First-principles data

We ran r2SCAN, at 300 K with vibrations on B3 beryllium telluride and found that its equilibrium volume at 300 K (r2SCAN + phonons) is 22.93 Å³/atom.

Measurements on ZrN (Fm-3m) find a volume of 11.99 Å³/atom (diffraction). When rocksalt zirconium mononitride is calculated with r2SCAN, at 300 K with vibrations, the equilibrium volume at 300 K (r2SCAN + phonons) is 12.17 Å³/atom.